First-principles data

* NaNiNpS$_3$ (space group Cmcm, orthorhombic): r²SCAN energy above hull (E$_{hull}$) 51 meV per atom, cohesive energy 4.57 eV/atom, density 5.39 g/cm³, E$_{form}$ (SOC) -1.394 eV/atom
* LaAcO$_2$Te (space group I4mm, tetragonal): r²SCAN energy above hull (E$_{hull}$) 6 meV per atom, cohesive energy 6.37 eV/atom, density 7.40 g/cm³, E$_{form}$ (SOC) -3.283 eV/atom
* RbLiNd$_2$Se$_4$ (space group Cmcm, orthorhombic): r²SCAN+rVV10 (remark: 4f levels left out) energy above hull (E$_{hull}$) 0.0 meV per atom, density 5.06 g/cm³
* Na$_3$BP$_2$O$_8$ (space group C2/c, monoclinic): r²SCAN energy above hull (E$_{hull}$) 0.0 meV per atom, cohesive energy 5.25 eV/atom, density 2.74 g/cm³; vs expt.: density = 2.72 g/cm³ (monoclinic, X-ray density)
* C$_{10}$H$_9$AuBrNS (space group P$\bar{1}$, triclinic): r²SCAN+rVV10 energy above hull (E$_{hull}$) 246 meV per atom, cohesive energy 4.83 eV/atom, density 2.81 g/cm³, E$_{form}$ (SOC) 0.013 eV/atom
* CaZn$_2$MnF$_8$ (space group I$\bar{4}$, tetragonal): r²SCAN+U energy above hull (E$_{hull}$) 27 meV per atom, density 4.34 g/cm³
* Tl2CoCl2F2 (space group C2/m): r²SCAN+U+rVV10 energy above hull (E$_{hull}$) 43 meV per atom, density 6.44 g/cm³, E$_{form}$ (SOC) -1.569 eV/atom
* BaNiF$_5$ (space group Immm, orthorhombic): r²SCAN+U energy above hull (E$_{hull}$) 31 meV per atom, density 5.14 g/cm³
* AgBiF$_5$ (space group C2/c, monoclinic): r²SCAN energy above hull (E$_{hull}$) 124 meV per atom, cohesive energy 3.30 eV/atom, density 5.41 g/cm³, E$_{form}$ (SOC) -1.855 eV/atom
* K$_2$PaI$_2$Br$_4$ (space group C2/m, monoclinic): r²SCAN+rVV10 energy above hull (E$_{hull}$) 18 meV per atom, cohesive energy 3.66 eV/atom, density 4.27 g/cm³, E$_{form}$ (SOC) -1.701 eV/atom
* C6H6F4N4O8 (space group P21/c): r²SCAN+rVV10 energy above hull (E$_{hull}$) 453 meV per atom, cohesive energy 4.48 eV/atom, density 2.05 g/cm³
* Na$_3$WO$_3$N (space group Pmn2$_1$, orthorhombic): r²SCAN energy above hull (E$_{hull}$) 0.0 meV per atom, cohesive energy 4.85 eV/atom, density 4.15 g/cm³, E$_{form}$ (SOC) -1.779 eV/atom; vs expt.: formation enthalpy = -1360 kJ/mol, or -1.76 eV/atom (high-temperature calorimetry)
* CsLuZnSe$_3$ (space group Cmcm, orthorhombic): r²SCAN+rVV10 energy above hull (E$_{hull}$) 0.0 meV per atom, cohesive energy 4.15 eV/atom, density 5.88 g/cm³
* Na3Sn2TaSe6 (space group C2/m): r²SCAN+rVV10 energy above hull (E$_{hull}$) 0.0 meV per atom, cohesive energy 3.85 eV/atom, density 5.46 g/cm³, E$_{form}$ (SOC) -0.936 eV/atom
* BaBiTaO6 (space group P-31c): r²SCAN energy above hull (E$_{hull}$) 50 meV per atom, cohesive energy 5.60 eV/atom, density 6.92 g/cm³, E$_{form}$ (SOC) -2.287 eV/atom
* Na$_2$FeSnF$_6$ (space group P1, triclinic): r²SCAN+U energy above hull (E$_{hull}$) 86 meV per atom, density 3.96 g/cm³, E$_{form}$ (SOC) -2.610 eV/atom
* PbCu4(AsO4)3 (space group P-1): r²SCAN+U energy above hull (E$_{hull}$) 0.0 meV per atom, density 5.85 g/cm³, E$_{form}$ (SOC) -1.220 eV/atom
* CuCd$_3$Br$_8$ (space group C2/m, monoclinic): r²SCAN+rVV10 energy above hull (E$_{hull}$) 22 meV per atom, cohesive energy 2.53 eV/atom, density 5.18 g/cm³
* Ba$_3$CeMgS$_6$ (space group R$\bar{3}$c, rhombohedral): r²SCAN+rVV10 energy above hull (E$_{hull}$) 0.0 meV per atom, cohesive energy 5.11 eV/atom, density 4.43 g/cm³
* Cs$_2$KSr$_2$Cl$_7$ (space group I4/mmm, tetragonal): r²SCAN+rVV10 energy above hull (E$_{hull}$) 84 meV per atom, cohesive energy 3.85 eV/atom, density 2.75 g/cm³
* K$_2$FeNpO$_6$ (space group Fm$\bar{3}$m, cubic): r²SCAN+U energy above hull (E$_{hull}$) 70 meV per atom, density 5.83 g/cm³
* Rb$_3$K$_2$CuSb$_2$ (space group R$\bar{3}$m, rhombohedral): r²SCAN+rVV10 energy above hull (E$_{hull}$) 0.0 meV per atom, cohesive energy 2.25 eV/atom, density 3.63 g/cm³, E$_{form}$ (SOC) -0.490 eV/atom
* Ba$_3$Pb$_2$(BO$_3$)$_3$Cl (space group C222$_1$, orthorhombic): r²SCAN energy above hull (E$_{hull}$) 0.0 meV per atom, cohesive energy 5.78 eV/atom, density 5.74 g/cm³, E$_{form}$ (SOC) -2.569 eV/atom
* RbTlCdI$_4$ (space group P2$_1$/m, monoclinic): r²SCAN+rVV10 energy above hull (E$_{hull}$) 26 meV per atom, cohesive energy 2.47 eV/atom, density 5.10 g/cm³, E$_{form}$ (SOC) -0.954 eV/atom
* Ru$_2$OBr$_8$ (space group C2/m, monoclinic): r²SCAN+rVV10 energy above hull (E$_{hull}$) 34 meV per atom, cohesive energy 2.93 eV/atom, density 4.79 g/cm³
* Li$_4$PN$_3$ (space group Cc, monoclinic): r²SCAN energy above hull (E$_{hull}$) 46 meV per atom, cohesive energy 3.84 eV/atom, density 2.07 g/cm³
* BaFeCr2O8 (space group P-1): r²SCAN+U energy above hull (E$_{hull}$) 56 meV per atom, density 3.91 g/cm³
* Cs5Nb2S4Br9 (space group Immm): r²SCAN+rVV10 energy above hull (E$_{hull}$) 0.0 meV per atom, cohesive energy 3.70 eV/atom, density 4.19 g/cm³
* MgMnV5O12 (space group P1): r²SCAN+U energy above hull (E$_{hull}$) 76 meV per atom, density 3.73 g/cm³
* Ti$_2$Pd$_2$GaSb (space group I$\bar{4}$2d, tetragonal): r²SCAN energy above hull (E$_{hull}$) 8 meV per atom, cohesive energy 4.48 eV/atom, density 7.46 g/cm³, E$_{form}$ (SOC) -0.652 eV/atom
* Na2YTiS4 (space group P2/m): r²SCAN energy above hull (E$_{hull}$) 46 meV per atom, cohesive energy 4.67 eV/atom, density 3.11 g/cm³
* Hg3SiO2F6 (space group P-3m1): r²SCAN+rVV10 energy above hull (E$_{hull}$) 0.0 meV per atom, cohesive energy 3.57 eV/atom, density 7.09 g/cm³, E$_{form}$ (SOC) -2.062 eV/atom